DFT results

Crystal  Symmetry  System  measured  Theory  Result
orthorhombic Ti3Sn7O20  Cmmm  -  -  r2SCAN meta-GGA  ε∞ (r2SCAN) 4.79
monoclinic Zr2W2C3  C2/m  -  -  r2SCAN meta-GGA  real part ε1 of the complex permittivity for 633 nm light 6.2; imaginary dielectric function ε2(633 nm) 15
monoclinic IrMoO6  P2_1/c  Ir-193 Mossbauer data  -  r2SCAN meta-GGA  Ir isomer shift relative to Ir metal 0.89 mm/s
rhombohedral WCl6 (tungsten hexachloride)  R-3  at 4 GPa  WCl6 (R-3) at ambient pressure: volume 25.50 Å³/atom (diffraction)  rVV10  average volume per atom 22 Å3/atom